Simulation summary

AgAl$_5$ (space group P-3m1, trigonal) by r2SCAN → wavelength (dip in reflectance) 690 nm, reflectance (dip in reflectance) 82 %
Ba$_3$Fe$_2$O$_8$ (space group R-3m, rhombohedral) by r2SCAN (remark: doubtful: the average over energy may be far from the value at the Fermi level itself, and can even change the other way) → density of states within about 0.4 eV of the Fermi level 0.456 states/eV per atom
MnS(100)/HfO$_2$(010) (Pbca) interface by r2SCAN+rVV10 → work of separation 1.79 J/m², shortest distance across 2.02 Å, interface dipole -0.744 eV
keatite silicon dioxide by r2SCAN → powder d 0.00 pm/V, largest d with pump and harmonic polarised alike 0.00 pm/V
SrPdAgSb$_2$ (space group I-4m2, tetragonal) by r2SCAN+rVV10 → unscreened plasma energy of free electrons 4.16 eV, lowest plasmon 12.92 eV, plasmonic quality −ε1/ε2 at 633 nm 0.21, sunlight absorbed by an opaque piece 51 %, width of hyperbolic range 0.00 eV
Sr$_6$Bi$_2$AsSe (space group P2$_1$/c, monoclinic) by r2SCAN+rVV10 → net spin moment (with spin-orbit coupling) 0.97 μB per formula unit
BaAgAuF6 (space group C2) by HSE06 → electronic permittivity 2.93, refractive index 1.71, birefringence 0.217, reflectance below the gap 0.069, electronic polarisability 14.5 Å³ per formula unit
In2GaAsBi2 (space group I-4m2), on the lattice of In2GaAsSb2 by LDA → calculated band gap 0.00 eV
ZnNiF$_6$ (space group R-3, rhombohedral) by r2SCAN+U → electronic permittivity 4.06, ionic permittivity 2.93, refractive index 2.01, birefringence 0.079, reflectance below the gap 0.113, electronic polarisability 10.7 Å³ per formula unit
rutile stannic oxide (space group P4$_2$/mnm, tetragonal) by MS-PBEl → volume 12.4 Å³/atom [lab value: volume 11.92 Å³/atom (diffraction)]
(111) Pd$_9$ZnSb$_2$ surface (space group P4/mmm, tetragonal) by r2SCAN → surface energy 1.38 J/m2
SiO$_2$(110) (I-42d)/ScAlN$_2$(010) [wurtzite (10-10)] interface, fit 3 by r2SCAN+rVV10 → work of separation 2.30 J/m², shortest distance across 1.70 Å, interface dipole 2.47 eV
high-temperature yttrium(III) borohydride, holmium on the yttrium site (Ho$_\text{Y}$), in equilibrium with the host's decomposition products by r2SCAN with HSE06 band edges (remark: further charges may be stable) → formation energy with Fermi level at valence band top (charge 0) 0.10 eV
Na6VH8 (space group Fm-3m) by r2SCAN shifted to the HSE06 gap → onset of direct absorption at 10 per μm 5.86 eV, direct absorption at 589 nm 0.00 per μm, efficiency of an ideal solar cell 0.5 μm thick by direct absorption 0.1 %
LaMgAgSi$_2$ (space group I-4m2, tetragonal) by r2SCAN (remark: metallic, and in good metals electrons carry most of the heat) → electronic thermal conductivity by Wiedemann Franz at 300 K 17 W/(m K), bulk over shear modulus 1.67, longitudinal sound speed 5.22 km/s, transverse sound speed 3.01 km/s, mean sound speed 3.34 km/s, Debye temperature 364 K, minimum lattice thermal conductivity 0.84 W/(m K)
Ba$_2$SiN$_2$ (space group Cmce, orthorhombic), conduction-band electrons by r2SCAN + SOC (remark: The undoped crystal's own electrons and holes change the coefficient by 10 μV/K or more up to 10²⁰ per cm³ at 300 K, up to 10²⁰ at 600 K and up to 10²¹ at 900 K, and the second set's often at heavier doping and lower temperature too. Those values hang on the overlap, and on giving electrons and holes the same relaxation time. r2SCAN can close a real gap) → Seebeck coefficient at 600 K (doping 1e+18 per cm³) -5 μV/K, Seebeck coefficient at 600 K (doping 1e+19 per cm³) -8 μV/K, Seebeck coefficient at 600 K (doping 1e+20 per cm³) -34 μV/K, Seebeck coefficient at 600 K (doping 1e+21 per cm³) -52 μV/K
cubic yttrium(III) oxide, silicon-hydrogen pair (Si$_\text{Y}$–H$_\text{i}$) by HSE06 (remark: Si_Y–H_i(-2) has rearranged away from the named sites) → metastable transition level above valence band (-1/-2) 4.53 eV, metastable transition level below conduction band (-1/-2) 1.13 eV
VRhPtZn (space group P4mm, tetragonal) by r2SCAN + SOC → orbital moments (spins along c, V) 0.023 μB, orbital moments (spins along c, Rh) 0.003 μB, orbital moments (spins along a, Rh) 0.010 μB
Sb-for-Si substitution at the TiSi$_2$(010)/Si(001) interface, TiSi$_2$ in the C54 phase, 1.35 x 10^14 cm^-2 by HSE06 (remark: the contact is strongly strained; an idealized interface; the same calculation in r2SCAN failed its lab check) → energy relative to the main interface site (in place of Si, in the interior of Si) 1.08 eV, energy relative to the main interface site (in place of Si, in the third atomic layer of Si) 0.15 eV, energy relative to the main interface site (in place of Si, in the second atomic layer of Si) 0.00 eV, energy relative to the main interface site (in place of Si, in the second atomic layer of C54-TiSi2) 0.10 eV, energy relative to the main interface site (in place of Si, in the interior of C54-TiSi2) 0.54 eV
CoRh$_3$O$_8$ (space group R-3m, rhombohedral) by HSE06 → magnetic moment 0.33 μB/atom
In$_4$Bi (space group P-3m1, trigonal) by r2SCAN → lattice constant a 3.477 Å, lattice constant c 13.35 Å, density 7.941 g/cm³, mean distance to the nearest neighbour 3.313 Å, shortest distance from Bi to its first shell of neighbours 3.416 Å, longest distance from Bi to its first shell of neighbours 3.477 Å
KAgZrSeS$_2$ (space group P2$_1$/m, monoclinic) by r2SCAN → energy above hull 0.0 meV/atom, cohesive energy 4.34 eV/atom, density 4.33 g/cm³
BaSr3Pd2 (space group C2/m) by r2SCAN+rVV10 → nearest neighbours (Pd–Pd) 2.90 Å, nearest neighbours (Sr–Pd) 3.08 Å, nearest neighbours (Ba–Pd) 3.15 Å
Ba2AuF6 (space group Cmce) by r2SCAN → field gradient Vzz (Ba) 5.20 ×10²¹ V/m², field gradient's asymmetry (Ba) 0.59, quadrupole coupling size (Ba) 29.7 MHz, highest NQR line (Ba) 15.7 MHz
C$_{18}$H$_{12}$Br$_2$N$_2$Pd (space group P-1, triclinic) by r2SCAN+rVV10 → electron mass (at 5° from c) 2.3 m_e, electron mass (at 8° from the normal to the ac plane) 10 m_e, electron mass (at 5° from the normal to the bc plane) 33 m_e
(121) CaMnSnO$_4$ surface (space group Imma, orthorhombic) by r2SCAN+U → surface energy 0.98 J/m2
B$_2$AsN (space group P-4m2, tetragonal), external pressure of 8 GPa by GFN1-xTB (tight binding) → lowest optical phonon at the zone centre (negative if imaginary) 313.5 cm⁻¹
C16H24O6 (space group P-1) by r2SCAN+rVV10 → formation energy -0.37 eV/atom
junction between MgSe and Al$_{0.375}$In$_{0.625}$As on a (110) InP substrate by HSE06 + SOC (remark: this method failed a lab check: barrier for electrons) → electron barrier from the first layer into the second -0.569 eV
huntite-type yttrium aluminum borate by HSE06 → calculated least direct gap 7.42 eV, calculated band gap with spin-orbit coupling 7.36 eV [lab value: optical gap 7.29 eV (vacuum-ultraviolet transmission cutoff), optical gap 7.5 eV (ultraviolet transmission cutoff)]
BaH$_2$ (barium dihydride) (space group Pnma, orthorhombic) by rev-vdW-DF2 → formation energy -0.59 eV/atom [lab value: formation enthalpy -172 kJ/mol (α, PbCl2 type, 298 K)]
Y$_2$Cu$_2$In (space group P4/mbm, tetragonal) by r2SCAN → rms displacement along one axis at 298 K (Y) 0.093 Å, rms displacement along one axis at 298 K (Cu) 0.103 Å, rms displacement along one axis at 298 K (In) 0.104 Å